Calculated properties

When Np3Ir3Ga8 (Imm2) is calculated with r²SCAN, the mean atomic volume is 18.0 Å³ per atom.
We ran GGA-PBE on KMoF₄ (Cmcm, #63) and found that its mean atomic volume is 17.6 Å³ per atom.
We ran LDA on MoAsI (Pnma, #62) (at 4 GPa) and found that its mean atomic volume is 20.7 Å³ per atom.
When Zr5Nb3Cd2Al4 (Pm) is calculated with r²SCAN, the mean atomic volume is 19.1 Å³ per atom.
When rutile germanium oxide (started as rutile) is calculated with revPBE+D3(BJ), the mean atomic volume is 9.6 Å³ per atom. In the lab, it shows a volume of 9.21 Å³/atom (diffraction).
When PtInGa (P4/nmm, #129) is calculated with r²SCAN, the mean atomic volume is 19.6 Å³ per atom.
When nickeline (nickel monoarsenide) (P6₃/mmc, #194) (+2% biaxial strain in the (0001) plane) is calculated with revPBE, the mean atomic volume is 15.4 Å³ per atom. Experiment gives unstrained NiAs (P63/mmc) a volume of 14.07 Å³/atom (diffraction).
When V₂SbO₆ (P4₂/mnm, #136) is calculated with r²SCAN, the mean atomic volume is 10.5 Å³ per atom.
When BaRh (R-3m, #166) is calculated with r²SCAN, the mean atomic volume is 36.5 Å³ per atom.
We ran GGA-PBEsol on fcc copper (+0.75% biaxial strain in the (001) plane) and found that its mean atomic volume is 11.3 Å³ per atom. Experimentally, unstrained Cu (Fm-3m) has a volume of 11.81 Å³/atom (diffraction).
When MgMnO3 (Pnma) is calculated with GGA-PBE, the mean atomic volume is 9.3 Å³ per atom.
We ran r2SCAN+rVV10 on niobium(V) chloride (C2/m, #12) and found that its mean atomic volume is 26.2 Å³ per atom. In experiments on NbCl5 (P21/c), the volume is 26.72 Å³/atom (diffraction).
We ran r²SCAN on BaAl₂O(BO₃)₂ (Cm, #8) and found that its mean atomic volume is 14.7 Å³ per atom.
We ran rigid-ion Morse (force field) on MgO (Fm-3m) (-1% biaxial strain in the (110) plane) and found that its mean atomic volume is 9.4 Å³ per atom. When unstrained MgO (Fm-3m) is measured, the volume is 9.35 Å³/atom (300 K, diffraction).
We ran r²SCAN on ScPtP (Pnma, #62) and found that its mean atomic volume is 15.8 Å³ per atom.
When MgV₂O₃ (P6₃/mcm, #193) is calculated with r2SCAN+U, the mean atomic volume is 9.8 Å³ per atom.
We ran GGA-PBEsol on TiWVC (P6₃mc, #186) and found that its mean atomic volume is 12.8 Å³ per atom.
We ran r²SCAN on K₃BaSbTe (P-6m2, #187) and found that its mean atomic volume is 38.5 Å³ per atom.
When Cs2NaVO4 (P21/m) is calculated with r2SCAN+rVV10, the mean atomic volume is 18.9 Å³ per atom. As measured, it has a volume of 20.14 Å³/atom (diffraction).
We ran r²SCAN on ThPtBe (P-6m2, #187) and found that its mean atomic volume is 19.7 Å³ per atom.
When MnNiSbSe (P3m1) is calculated with r2SCAN+rVV10, the mean atomic volume is 18.2 Å³ per atom.
When WBeB (P-6m2) is calculated with GGA-PBEsol, the mean atomic volume is 9.2 Å³ per atom.
When ordered Na₁.₇₅Li₀.₂₅Se (P-43m, #215) is calculated with LDA, the mean atomic volume is 23.8 Å³ per atom.
When AlBr₂O₄(ClO₂) (P1, #1) is calculated with r²SCAN, the mean atomic volume is 17.7 Å³ per atom.
When β1-NiZn is calculated with BEEF-vdW, the mean atomic volume is 12.3 Å³ per atom. As measured, it has a volume of 12.19 Å³/atom (diffraction).
We ran r²SCAN on YbNi₂Ge₂ (I4/mmm, #139) and found that its mean atomic volume is 15.9 Å³ per atom.
When Rb₂TlSn₃F₉ (P31m, #157) is calculated with GGA-PBEsol, the mean atomic volume is 18.7 Å³ per atom.
When BaNbO₂N (Pmc2₁, #26) is calculated with GGA-PBE, the mean atomic volume is 14.8 Å³ per atom.
When zinc-blende cadmium(II) telluride (F-43m, #216) (+1.6% uniaxial strain along [110]) is calculated with PBEsol+D3, the mean atomic volume is 33.0 Å³ per atom. In experiments on unstrained CdTe (F-43m), the volume is 34.01 Å³/atom (diffraction).
When B1 calcium monoselenide is calculated with r²SCAN, the mean atomic volume is 26.2 Å³ per atom.
We ran r²SCAN on Ba₂CrRuO₆ (R3m, #160) and found that its mean atomic volume is 13.2 Å³ per atom.
When monoclinic zirconium oxide (P2₁/c, #14) is calculated with GGA-PBEsol, the mean atomic volume is 11.6 Å³ per atom. Experiment gives it a volume of 11.88 Å³/atom (diffraction).